First-principles data

Calculations on YMgPd5Si2 in P4/mmm, no. 123 with r²SCAN yield an energy width ΔE of the hyperbolic window of 0.00 eV and a mean imaginary part of the interband dielectric function from 800 to 2500 nm of 29.
With r²SCAN, we obtain for LaCuAl4 in Cmcm a plasma frequency ω_p of 4.12 eV, a root-mean-square Fermi velocity of 6.63 ×10⁵ m/s, a ρ_0λ product of 21.2 ×10⁻¹⁶ Ω m², a minimum plasma energy ħω_p of 3.60 eV, a largest principal value of ω_p of 4.56 eV and a ρλ product along the best axis of 17.4 ×10⁻¹⁶ Ω m².
With r²SCAN with HSE06 band edges, we obtain for interstitial H in Sr4Hf3SnO12 in P-1 (in the growth that favours it most) a formation energy in the +1 charge state with the Fermi level at the valence band maximum of -1.69 eV and a formation energy in the -1 charge state with the Fermi level at the valence band maximum of 6.63 eV.
Calculations on Co8Al in I4/mmm, no. 139 (double counting: fixed, bands: r2scan, kelvin: 600) with r²SCAN+DMFT at 600 K with a fixed double counting yield a DMFT magnetic-ion character of the band-edge states (lesser of the two edge values, 0 if there is no gap or a broad band defines it) of 0.00 % and a mean persistent Co moment (DMFT) of 0.53 μB.
Calculations on K2Ge2Se5 in P2_1/m, no. 11 with r²SCAN+rVV10 yield a convex hull distance ΔE_hull of 0.0 meV atom⁻¹, an energy of cohesion of 3.40 eV/atom and a mass per unit volume of 3.61 g/cm³. As measured, K2Ge2Se5 (monoclinic, second modification) has a density of 3.669 g/cm³ (100 K, X-ray density).
With r²SCAN+rVV10, we obtain for KYZnSe3 in Cmcm, no. 63 an average Bader charge of K of 0.83 e, an average Bader charge of Y of 1.97 e, an average Bader charge of Zn of 0.71 e and an average Bader charge of Se of -1.17 e.
With r²SCAN+U, we obtain for NiMnAsO6 in P-31c, no. 163 (remark: metallic, and in good metals electrons carry most of the heat) a bulk-to-shear modulus ratio of 1.92, a longitudinal sound velocity of 7.30 km s⁻¹, a transverse sound velocity of 4.05 km s⁻¹, an average speed of sound of 4.51 km s⁻¹, a Debye temperature T_D of 631 K and a κ_min of 1.9 W m-1 K-1.
Calculations on FeZrF6 in P-1 (at 300 K) with r²SCAN+U yield a heat capacity at constant volume (C_v) of 2.29 MJ/(m³ K).
Calculations on Ti6Pd5Al in Immm with r²SCAN yield a resistivity–mean free path product along the worst axis of 15.1 ×10⁻¹⁶ Ω m².
Calculations on K3Al2As3 in P2_1/m, no. 11 with r²SCAN+rVV10 yield a formation enthalpy of -0.72 eV/atom.
Calculations on Rb2GaTiCl6 in C2/m, no. 12 with r²SCAN+U+rVV10 shifted to the HSE06 gap yield a refractive index at 589 nm for light polarized at 3° to b of 1.92, an index of refraction at 589 nm almost perpendicular to the ab-plane of 1.93 and a 589 nm refractive index along an indicatrix axis inclined at 4° to a of 1.98.
Calculations on Hf2Pt2AlSb in I-42d with PBEsol yield a softest optical mode frequency at q = 0 (negative if unstable) of 94.14 cm-1.
With r²SCAN+U, we obtain for CaMo3(BO3)4 in C2 a hole mass 2° off the a-axis of 4.0 m_e, a hole mass along the b-axis of 5.0 m_e and a hole eff. mass (2° from ab-plane normal) of 14 m_e.
With r²SCAN, we obtain for Fr2KYBr6 in Fm-3m, no. 225 an average electronic part of the relative permittivity of 2.783, a polarization-averaged long-wavelength refractive index of 1.668 and an optical anisotropy Δn (n_e − n_o) of 0.000.
With vdW-DF3-opt2, we obtain for TiIrRhCd in F-43m, no. 216 a DOS near E_F (about ±0.2 eV) of 0.266 states/eV per atom and a Fermi velocity averaged over the Fermi surface of 3.697 10⁵ m/s.
Calculations on zeta-Cu10Sn3 in P6_3/m, no. 176 with r²SCAN (remark: metallic, and in good metals electrons carry most of the heat) yield a bulk-to-shear modulus ratio of 2.60, a longitudinal sound velocity of 4.61 km s⁻¹, a transverse sound velocity of 2.33 km s⁻¹, an average speed of sound of 2.61 km s⁻¹, a Debye temperature T_D of 323 K and a κ_min of 0.89 W m-1 K-1.
Calculations on La2Pt5Ga4 in Fmmm with r²SCAN yield an electric field gradient (EFG) V_zz at lanthanum nuclei of -6.30 ×10²¹ V/m², an unsigned quadrupole coupling constant (QCC) of La of 31.4 MHz, a highest nuclear quadrupole resonance frequency of lanthanum of 6.71 MHz, an electric field gradient (EFG) V_zz at gallium nuclei of -9.14 ×10²¹ V/m² and an electric field gradient asymmetry η at the gallium nucleus of 0.42.
With r²SCAN, we obtain for RbLiS in P4/nmm, no. 129 a C11 of 53.1 GPa, a C12 of 14.1 GPa, a C13 of 17.7 GPa, a C33 of 40.4 GPa, a C44 of 12.6 GPa and a C66 of 28.5 GPa.
With r²SCAN, we obtain for CsSb2O4(PO4) in C2/m a hole mass along the b-axis of 3.5 m_e and a hole mass 2° off the a-axis of 21 m_e.
With vdW-DF-cx, we obtain for CoPt3 in Pm-3m, no. 221 (+2% biaxial strain parallel to (110), zero out-of-plane strain) a net magnetic moment μ of 0.71 μB per atom. As measured, unstrained Co0.25Pt0.75 (Pm-3m) has a saturation moment per atom of 0.61 μB.
With r²SCAN, we obtain for Na4OI2 in I4/mmm a low-frequency dielectric constant of 7.1.
Calculations on YAu3Al2 in Cmmm with r²SCAN yield a volume per atom of 18.8 Å^3/atom.
With r²SCAN+rVV10, we obtain for Rb2KPaS4 in P2/m a ΔE(VB1–VB2) of 0.29 eV.
With r²SCAN, we obtain for Ti6Sn2Sb in P-62m an electronic DOS at the Fermi energy of 0.47 per eV per atom.
With r²SCAN, we obtain for Zr4AlC2S in P-6m2, no. 187 an electric field gradient (EFG) V_zz at sulfur nuclei of 2.92 ×10²¹ V/m², an electric field gradient asymmetry η at the sulfur nucleus of 0.00, an unsigned quadrupole coupling constant (QCC) of S of 4.90 MHz and a highest nuclear quadrupole resonance frequency of sulfur of 2.45 MHz.
Calculations on Sr2AuAs in Fm-3m, no. 225 with PBEsol+D3(BJ) yield a formation enthalpy of -0.99 eV/atom.
With HSE06, we obtain for SnNb6S8 in P-3 a calculated VBM–CBM gap of 0.00 eV.
With LDA, we obtain for cubic CaSiO3 perovskite ((110)-plane biaxial strain: +1.5%) a softest optical mode frequency at q = 0 (negative if unstable) of 195.8 cm-1, an average electronic part of the relative permittivity of 3.823 and a polarization-averaged long-wavelength refractive index of 1.955. When unstrained CaSiO3 (amorphous) is measured, the refractive index is 1.628 (at 589 nm, glass).
With HSE06 with spin–orbit coupling, we obtain for holes in Mg3HgS4 in P-43m a S (300 K, doping 1e+18 cm⁻³) of 663 μV/K, a S (300 K, doping 1e+19 cm⁻³) of 466 μV/K, a S (300 K, doping 1e+20 cm⁻³) of 275 μV/K and a S (300 K, doping 1e+21 cm⁻³) of 122 μV/K.
With r²SCAN+rVV10, we obtain for a neutral lithium vacancy in NaLi2AcP2 in P-3m1, no. 164 (54 atoms per supercell, pure elements as reference) an energy of formation of 1.91 eV.
With HSE06, we obtain for TlMnVF6 in C2, no. 5 a maximum absolute site-projected moment within Mn spheres of 4.28 μB and a maximum absolute site-projected moment within V spheres of 1.55 μB.
With r²SCAN+U, we obtain for InWO2 in C2/m an In 5s orbital occupancy per atom of 1.0, a band center ε_5s − E_F of occupied In states of -5.33 eV, an In 5p orbital occupancy per atom of 1.4, a band center ε_5p − E_F of occupied In states of -3.66 eV, a W 5d orbital occupancy per atom of 4.0 and a band center ε_5d − E_F of occupied W states of -3.23 eV.